First-principles data

Within r²SCAN+rVV10, tetragonal CGd2La4Pb2 [I4/mmm, No. 139] is found to have a mass density of 8.38 g/cm^3, a signed distance to the hull of all other phases (positive above) of 33 meV per atom, a cohesion energy of 4.92 eV atom⁻¹ and a density of states at the Fermi energy of 0.61 per eV per atom.
trigonal CaCd2P2 [P-3m1, No. 164] was studied in PET-OMat-S (machine-learned potential), where its volume equals 22.8 Å³ per atom. In experiments on CaCd2P2 (P-3m1), the volume is 22.28 Å³/atom (diffraction).
Within r²SCAN, orthorhombic F2Pb [Amm2, No. 38] is found to have a mass density of 8.56 g/cm^3 and a cohesion energy of 4.07 eV atom⁻¹. Measurements on F2Pb (phase not stated) find a density of 8.24 g/cm³ (293 K, one of two values) and a cohesive energy of 3.51 eV per atom (heats of formation).
Within r²SCAN+rVV10, orthorhombic IrSSb [Pmn21, No. 31] is found to have a ΔEf of -0.56 eV atom⁻¹.
TiMoN [R3m] was studied in PET-OMat-S (machine-learned potential), where its elastic constant C11 equals 344.3 GPa, its elastic constant C12 equals 125.0 GPa, its elastic constant C13 equals 165.6 GPa, its elastic constant C33 equals 340.7 GPa and its elastic constant C44 equals -30.09 GPa.
Within r²SCAN, monoclinic BiNb2O8Y [C2, No. 5] is found to have a volume of 12.8 Å³ per atom.
Within LDA, monoclinic BiHgIn2Mg2 [Pm, No. 6] is found to have a computed Eg of 0.00 eV.
Within GGA-PBEsol, rhombohedral CsF2I [R-3m, No. 166] is found to have an electron effective mass m* of 0.95 m_e.
hexagonal MoSSe [P-6m2, No. 187] was studied in HSE06+D3, where its volume equals 17.7 Å³ per atom.
hexagonal Br3LiSn [P63, No. 173] was studied in r²SCAN+rVV10, where its ΔEf equals -1.15 eV atom⁻¹.
Within r²SCAN, BeO [F-43m] is found to have a mass density of 3.04 g/cm^3, a signed distance to the hull of all other phases (positive above) of 7 meV per atom and a cohesion energy of 6.29 eV atom⁻¹. As measured, BeO (P63mc) has a cohesive energy of 283 kcal/mol, or 6.14 eV per atom (four-coordinate structure). As measured, BeO (wurtzite, P63mc) has a density of 3.01 g/cm³ (X-ray density).
Within GGA-PBEsol, hexagonal RhSn [P-62m, No. 189] is found to have a bulk resistivity at room temperature of 6.3 μΩ cm.
Within r²SCAN, NaCo4S4 [I4/m] is found to have a mass density of 4.01 g/cm^3, a signed distance to the hull of all other phases (positive above) of 122 meV per atom, a cohesion energy of 4.03 eV atom⁻¹ and a density of states at the Fermi energy of 0.35 per eV per atom.
Within HSE, hexagonal CuLiS [P63/mmc, No. 194] (biaxial ε∥ = +3%, (0001) plane) is found to have a computed Eg of 1.57 eV. As measured, CuLiS (phase not stated) has an optical gap of 2.0 eV (assuming indirect transition, sputtered film, optical transmission and reflection).
Cs4ZnO3 [C2/c] was studied in GGA-PBE, where its net magnetization equals 0.00 μ_B/atom.
Within PBEsol+SOC, zinc-blende ZnSe [F-43m] (at 2 GPa) is found to have a volume of 21.8 Å³ per atom. As measured, ZnSe (F-43m) at ambient pressure has a volume of 22.76 Å³/atom (diffraction).
Within HSE, tetragonal Ga2Se4Te [I4/m, No. 87] is found to have a computed Eg of 2.20 eV.
Within GGA-PBEsol, tetragonal GeSi2Sn [P-4m2, No. 115] (remark: doubtful: the gap is so narrow that the bands may be crossed or inverted) is found to have a computed Eg of 0.12 eV.
Heusler GaNi2Sc was studied in GGA-PBEsol, where its phonon-limited resistivity along the most conductive direction at 300 K equals 18.86 μΩ cm, its maximum-to-minimum directional resistivity ratio equals 1.00 and its electrical resistivity of a square nanowire 8 nm wide at 300 K equals 24.9 μΩ cm.
Within GGA-PBE, orthorhombic CdPt2Sr [Cmcm, No. 63] is found to have a volume of 22.4 Å³ per atom.
YAu2Cl7 [P1] was studied in r²SCAN+D4, where its mass density equals 4.51 g/cm^3 and its signed distance to the hull of all other phases (positive above) equals 60 meV per atom.
trigonal C3GeSi3Sn [P3m1, No. 156] (under an applied pressure of 2 GPa) was studied in GFN1-xTB (tight binding), where its D(E) averaged from about 0.4 eV below to about 0.4 eV above EF equals 0.123 states/eV per atom.
Within r²SCAN, orthorhombic Nb6ZnZr [Pmmm, No. 47] is found to have a computed Eg of 0.00 eV.
Within HSE, monoclinic MgO7Zn6 [C2/m, No. 12] is found to have a computed smallest valence-to-conduction band gap at the same k-point of 3.026 eV.